{"compound": "Fe7(HPO4)4(PO4)2", "space_group": "P-1", "method": "r²SCAN+U", "cell volume per atom [Å³ per atom]": 10.7, "expt.": "volume = 10.49 Å³/atom (293 K, diffraction)"}